Calculated properties

TaPt3 (Pm-3m), +1% biaxial strain in the (110) plane; TM; calculated band gap 0.00 eV
CaGeN (P4/nmm), +3% uniaxial strain along [001]; HISS; calculated band gap 0.00 eV
Li₂MgGeTe₄ (I4̄2m); r²SCAN; calculated band gap 1.22 eV
BaWF7 (P21/m); r²SCAN+U; calculated band gap 1.86 eV
Sc₂Zr₂Tl₂C₃ (R3̄m), no spin; r²SCAN; calculated band gap 0.00 eV
Rh₂Ni₂Mg₃In (Fmmm), +3% biaxial strain in the (100) plane; HSE06; calculated band gap 0.00 eV
FeAuCl₅ (P1̄); HSE06; calculated band gap 0.65 eV
CaGe3Cl8 (Cm); HSE06; calculated band gap 2.99 eV
BeF2 (P6222); r²SCAN; calculated band gap 8.96 eV
Hf3Ge3N8 (R-3m), +1.5% biaxial strain in the (11-20) plane; PBE0; calculated band gap 3.15 eV
Tl₃BiSe₄ (R3̄m); HSE06; calculated band gap 0.19 eV
Rb₂ZnPd₂O₆ (C2/m); HSE06; calculated band gap 2.97 eV
Sr2MgSb2 (Cmc21); HSE06; calculated band gap 1.36 eV
Co₄PtNi (P6/mmm), at 3 GPa; HSE06; calculated band gap 0.00 eV
Li₅Ni₃Ti₂O₁₀ (P1̄); HSE06; calculated band gap 1.90 eV
La₃Nb₀.₅Sb₀.₅O₇ (Cmcm), random solid solution; HSE06 (remark: The cell didn't keep the structure that is given, since the atoms of one kind of site moved 0.12 Å together, so its values are those of a distorted form); calculated band gap 4.59 eV
Sr₂La₄Bi₃O₂ (I4/mmm); r²SCAN+rVV10; calculated band gap 0.00 eV
CsNaPdH₂ (I4mm), +1.5% biaxial strain in the (001) plane; HSE12s; calculated band gap 0.80 eV
InBi (P4/nmm); HSE06; calculated band gap 0.00 eV
NaIn₇V₇O₂₈(ClO₄) (P1); r²SCANh; calculated band gap 4.56 eV
La5RhIn2 (I4/mcm); r²SCAN+rVV10; calculated band gap 0.00 eV
AlRuO4 (P21/c); HSE06; calculated band gap 1.76 eV
In₂SiF₆ (P6₃mc); HSE06; calculated band gap 4.66 eV
MgZrPt2 (Fm-3m); r²SCAN; calculated band gap 0.00 eV
AgNi₂Co₃ (P4/mmm); r²SCAN+rVV10; calculated band gap 0.00 eV
MnAuGe (F4̄3m); r²SCAN; calculated band gap 0.00 eV
Hg2CdTeSe2 (I-4m2); HSEsol (remark: without spin-orbit coupling); calculated band gap 0.16 eV
Na₂LiAuSe₂ (Ibam); HSE06; calculated band gap 3.04 eV
Sr₆PdTi₅V₁₂O₄₈ (P1̄); r²SCAN; calculated band gap 2.17 eV
InSb3S6 (Cmc21); r²SCAN+D3(BJ); calculated band gap 1.63 eV
cristobalite-type GeO₂ (P4₁2₁2), +2% uniaxial strain along [100]; mBJ; calculated band gap 6.16 eV [experiment: unstrained GeO2 (rutile, P42/mnm): band gap = 4.6 eV]
rock-salt HgTe; r²SCAN; calculated band gap 0.00 eV [experiment: HgTe (F-43m): band gap = 0 eV (a semimetal, at an unstated temperature)]